Within r2SCAN, Zn₄Sn₄PNAs₆ (P1, No. 1) is found to have an average volume per atom of 23 Å³/atom. Within r²SCAN+rVV10, La₆Si₂AsTe₃ (C2/m, No. 12) is found to have an average volume per atom of 32 Å³/atom. K5H3Br2 (C2/m) was studied in r²SCAN+rVV10, where its average volume per atom equals 28 Å³/atom. CuHg2AlSe3S (Cm) was studied in r2SCAN, where its average volume per atom equals 24 Å³/atom. LiAsF6·3H2O (P63mc) was studied in r²SCAN+rVV10, where its average volume per atom equals 9 Å³/atom. CoFe₂Se₄ (C2/m, No. 12) was studied in r2SCAN, where its average volume per atom equals 20 Å³/atom. Cr₂Se₂BrCl (Pmm2, No. 25) was studied in r²SCAN+rVV10, where its average volume per atom equals 22 Å³/atom. Within r2SCAN, Mg₂Pb₂SbPAs₂ (P1, No. 1) is found to have an average volume per atom of 30 Å³/atom. Measurements on Li2O (Fm-3m) at ambient pressure find a volume of 8.22 Å³/atom (diffraction). Within r2SCAN, anticotunnite Li₂O (at 12 GPa) is found to have an average volume per atom of 7 Å³/atom. Experimentally, unstrained C2H8FN4O4P (Cc) has a volume of 9.40 Å³/atom (120 K, diffraction). Within rVV10, C₂H₈FN₄O₄P (Cc, No. 9) (-1.5% [001] uniaxial strain) (remark: doubtful: the cell isn't fully relaxed) is found to have an average volume per atom of 9 Å³/atom. When NiZn (P4/mmm) is measured, the volume is 12.19 Å³/atom (diffraction). beta1-NiZn was studied in r2SCAN, where its average volume per atom equals 12 Å³/atom. GeSe₂ (Pa3̄, No. 205) was studied in r2SCAN, where its average volume per atom equals 22 Å³/atom. Within HSE06, BiThNSe₂ (P4/nmm, No. 129) is found to have an average volume per atom of 25 Å³/atom. Within optB88-vdW, NaLi₂AgIn₂Ga₂S₈ (C2, No. 5) is found to have an average volume per atom of 24 Å³/atom. Within LAK, Cd₂SnPbP₄ (I4̄, No. 82) is found to have an average volume per atom of 28 Å³/atom. Within HSE06, Rb₃RhH₆ (Fm3̄m, No. 225) (at 1.5 GPa) is found to have an average volume per atom of 16 Å³/atom.